Computed values

formula  symmetry  case  method  remark  result  experiment
rock-salt HfN  -  +3% isotropic strain within the (001) plane  GGA-PBE  -  DOS near E_F (about ±0.2 eV) 0.320 states/eV per atom; mean magnitude of the group velocity on the Fermi surface 10.25 10⁵ m/s; free-carrier plasma energy averaged over all directions 8.787 eV; Drude plasma frequency for light polarized in the basal plane 8.650 eV; c-axis Drude plasma frequency 9.057 eV; directionally averaged resistivity–mean free path product 6.885 10⁻¹⁶ Ω m²  HfN (Fm-3m): plasma energy 8.01 eV (film, 295 K, Drude-Lorentz fit to published optical spectra), plasma energy 7.3 eV (film, 295 K, Drude-Lorentz fit to published optical spectra), plasma energy 8.09 eV (film, 295 K, Drude-Lorentz fit to published optical spectra)
ordered Ta0.5Nb0.5Si  No. 187  -  GGA-PBEsol  without LO-TO splitting  highest Γ-point phonon frequency 460 1/cm  -
MgPdSi  No. 216  -  r2SCAN, from the optical spectrum  -  ħω_p (Drude) 7.79 eV  -
zinc-blende SiC  -  [001]–[110] shear strain: +5.4%  GW (G0W0 from PBE)  -  calculated electronic band gap 1.86 eV  unstrained SiC (β (cubic, 3C), F-43m): band gap 2.3 eV